* trigonal InZnVF6 (space group P312, No. 149), spins ferromagnetic: r²SCAN maximum local spin moment 1.909 μ_B
* tetragonal CrCu2ScN (space group P4/mmm, No. 123): r2SCAN+SOC (remark: doubtful: a reported test of magnetic order or of stability may not show what is said of it) maximum local spin moment 2.823 μ_B
* orthorhombic CrFCl2 (space group Immm, No. 71): rev-vdW-DF2 maximum local spin moment 2.823 μ_B, magnetocrystalline anisotropy energy (positive for an easy axis) 0.013 meV atom⁻¹, Ku 0.111 MJ/m³, atomic orbital magnetic moment (most magnetic element) -0.032 μ_B
* trigonal Rb2LiMnH6 (space group P-3m1, No. 164): MS-B86bl maximum local spin moment 2.007 μ_B
* monoclinic Rb2FeI4 (space group P2_1, No. 4): HLE17 maximum local spin moment 3.432 μ_B
* hexagonal MnCrS4 (space group P-6m2, No. 187), 1 + 1 superlattice: HSE06+D3(BJ) maximum local spin moment 3.016 μ_B
* tetragonal Sc3CoPt2 (space group P4/mmm, No. 123), at 8 GPa: r²SCAN (remark: doubtful) maximum local spin moment 1.415 μ_B
* SrCoAsO6 (space group P312): GAM maximum local spin moment 1.302 μ_B
* BiSbSeTe2, Br incorporated on the Te sublattice (next to 3 Bi) in a sheet, 7.14% Br: HSE12s maximum local spin moment 0.043 μ_B
* RbCrSe2 (space group P-3m1), (11-20) surface, 3.8 Å film: HSEsol maximum local spin moment 3.261 μ_B
* Rb2Co2NiS4 (space group Fmmm), (110) surface, 9.8 Å film: HSE06 maximum local spin moment 1.938 μ_B
* tetragonal NaFeI4 (space group I-4, No. 82): HSE06 (remark: not the ground state) maximum local spin moment 3.855 μ_B
* Cr4NiGaS8 (space group I-4m2): HSE06 (remark: doubtful) maximum local spin moment 3.065 μ_B
* tetragonal DyGaH4F2 (space group I4/mmm, No. 139): PBEsol+SOC maximum local spin moment 4.639 μ_B, maximum absolute site-resolved orbital moment m_orb 2.733 μ_B
* rhombohedral Mo2Ni3Pt3 (space group R-3m, No. 166), 1 + 1 superlattice: HSE06 (remark: doubtful) maximum local spin moment 1.861 μ_B
* LiMnF4 (space group P21/c), (010) surface, 7.0 Å film: HSE06 maximum local spin moment 3.461 μ_B
* NiRhF6 (space group R-3): HSE06 maximum local spin moment 1.810 μ_B
* monoclinic Cu2NiSnO4 (space group P2/m, No. 10), spins parallel: HSE06 maximum local spin moment 1.702 μ_B
* Ti3Te4, (110)-cut slab, about 7 Å thick, with S for the outermost Te: HSE06 maximum local spin moment 1.113 μ_B
* triclinic CsVSSe2 (space group P-1, No. 2), (100) slab, 10.9 Å film: r²SCAN maximum local spin moment 1.375 μ_B
* tetragonal MgV2O4 (space group I4_1/amd, No. 141), at 5 GPa: CAM-B3LYP maximum local spin moment 1.800 μ_B; vs experiment: MgV2O4 (I41/amd) at ambient pressure: ordered moment 0.7 μB (for V, neutron diffraction)
* monoclinic K3CeSb2S8 (space group P2_1/c, No. 14): HSEsol maximum local spin moment 0.979 μ_B
* tetragonal Ag2MnSiSe4 (space group I-4, No. 82), on the lattice of Na2MnSiSe4: mBEEF maximum local spin moment 4.461 μ_B
* rhombohedral perovskite LaAlO3, Nb incorporated on the Al sublattice, 1 in 8: r²SCAN (remark: doubtful) maximum local spin moment 0.920 μ_B